First-principles data

compound & symmetry & experiment & method & remark & result \\
\hline
Cs2LiGaAs2 & Pmma, orthorhombic & - & HSE06+D3 & - & calculated minimum direct band gap 0.59 eV; calculated electronic band gap Eg with SOC included 0.30 eV; mass density 4.58 g/cc; energy above the convex hull of competing phases 133 meV per atom \\
Ga3AsP2 & P63mc, hexagonal & - & HSE & - & calculated minimum direct band gap 1.93 eV; calculated electronic band gap Eg with SOC included 1.84 eV \\
Na3Tl2InO6 & C2/m, monoclinic & - & HSE & - & calculated minimum direct band gap 2.32 eV; calculated electronic band gap Eg with SOC included 2.20 eV; calculated minimum direct band gap with spin-orbit coupling 2.29 eV \\
Ba2TaO3N & Immm, orthorhombic & - & r²SCAN & - & calculated minimum direct band gap 1.14 eV; calculated electronic band gap Eg with SOC included 1.12 eV \\
Cs3HoEr2Te6 & C2/m, monoclinic & - & HSE & 4f levels left out & calculated minimum direct band gap 2.58 eV; calculated electronic band gap Eg with SOC included 1.59 eV; calculated minimum direct band gap with spin-orbit coupling 2.39 eV \\
titanium(II) chloride (TiCl2) & Pc, monoclinic & - & HSE & - & calculated minimum direct band gap 1.91 eV \\
In3AsSe6 & P-1 & - & HSE & - & calculated minimum direct band gap 1.95 eV; calculated electronic band gap Eg with SOC included 1.40 eV \\
AgNbS3 & P-1 & - & HSE & - & calculated minimum direct band gap 0.73 eV; calculated electronic band gap Eg with SOC included 0.57 eV \\
Na2HfCl6 & R-3 & - & HSE & - & calculated minimum direct band gap 5.58 eV; calculated electronic band gap Eg with SOC included 5.45 eV; calculated minimum direct band gap with spin-orbit coupling 5.51 eV \\
ThSiC2 & Pbca, orthorhombic & - & HSE & - & calculated minimum direct band gap 1.25 eV; calculated electronic band gap Eg with SOC included 1.18 eV \\
CdMoTe2 & Pm, monoclinic & - & r²SCAN+rVV10 & - & calculated minimum direct band gap 0.17 eV \\
fluorite CdF2 & Fm-3m & smallest direct gap = 8.7 eV & r²SCAN & - & calculated minimum direct band gap 4.31 eV \\
NiPt3O8 & R-3m, rhombohedral & - & HSE & - & calculated minimum direct band gap 1.89 eV; calculated electronic band gap Eg with SOC included 1.86 eV; calculated minimum direct band gap with spin-orbit coupling 1.86 eV \\
CsBSe3 & Cc, monoclinic & - & HSE & - & calculated minimum direct band gap 2.77 eV; calculated electronic band gap Eg with SOC included 2.61 eV \\
LiBaCrF6 & P21/c, monoclinic & - & HSE & - & calculated minimum direct band gap 5.92 eV \\
Ba3Sc4O9 & R-3, rhombohedral & - & HSE & - & calculated minimum direct band gap 5.38 eV; mass density 5.33 g/cc; energy above the convex hull of competing phases -11 meV per atom \\